First-principles data

Compound, Space group, Functional, Result, expt.
K2 Se4 Te1, C2/m, r²SCAN+rVV10, electron effective mass for density of states calculations 1.3 m0; Nc at room temperature 3.6e+19 cm^-3; E_CB2 − E_CB1 0.63 eV; mh 0.55 m0; valence-band density-of-states effective mass 0.68 m0; effective DOS Nv (T = 300 K) 1.4e+19 cm^-3, -
Mg2 Rb3 Se6 U1, C2/m, r²SCAN+rVV10, electron effective mass for density of states calculations 8.2 m0; Nc at room temperature 5.9e+20 cm^-3; energy of the next same-spin conduction band above the lowest conduction band 0.01 eV; valence-band density-of-states effective mass 22 m0; effective DOS Nv (T = 300 K) 2.7e+21 cm^-3; energy offset ΔE to the next same-spin valence band 0.10 eV, -
delta-gallium(II) selenide, -, r²SCAN+rVV10, electron effective mass for density of states calculations 0.40 m0; Nc at room temperature 6.4e+18 cm^-3; E_CB2 − E_CB1 0.01 eV; mh 0.38 m0; valence-band density-of-states effective mass 0.74 m0; effective DOS Nv (T = 300 K) 1.6e+19 cm^-3, "GaSe (P63mc): hole mass = 1.33 m_e (film, 2 layers, in the basal plane, room-temperature ARPES)"
Cr1 Cs1 S4 U1, P-1, r²SCAN+rVV10, electron effective mass for density of states calculations 3.8 m0; Nc at room temperature 1.8e+20 cm^-3; energy of the next same-spin conduction band above the lowest conduction band 0.02 eV; energy of the opposite-spin conduction band minimum above the CBM 0.94 eV; mh 5.9 m0; valence-band density-of-states effective mass 7.2 m0, -
Cd1 Cs1 La1 Te3, Cmcm, r²SCAN+rVV10, electron effective mass for density of states calculations 1.0 m0; Nc at room temperature 2.5e+19 cm^-3; E_CB2 − E_CB1 0.15 eV; mh 0.72 m0; valence-band density-of-states effective mass 1.1 m0; effective DOS Nv (T = 300 K) 2.8e+19 cm^-3, -
O12 Po1 Rb2 Te3, R-3m, r²SCAN, electron effective mass for density of states calculations 0.78 m0; Nc at room temperature 1.7e+19 cm^-3; E_CB2 − E_CB1 1.68 eV; mh 2.3 m0; valence-band density-of-states effective mass 5.3 m0; effective DOS Nv (T = 300 K) 3.1e+20 cm^-3, -
MgSb2Se4, C2/m, r²SCAN+rVV10, electron effective mass for density of states calculations 0.31 m0; Nc at room temperature 4.3e+18 cm^-3; E_CB2 − E_CB1 0.96 eV; mh 0.69 m0; valence-band density-of-states effective mass 1.1 m0; effective DOS Nv (T = 300 K) 2.9e+19 cm^-3, -
Mn1 O4 Rb3, C2, r²SCAN+U, electron effective mass for density of states calculations 4.4 m0; Nc at room temperature 2.3e+20 cm^-3; energy of the next same-spin conduction band above the lowest conduction band 0.11 eV; energy of the opposite-spin conduction band minimum above the CBM 0.46 eV; mh 11 m0; valence-band density-of-states effective mass 8.7 m0, -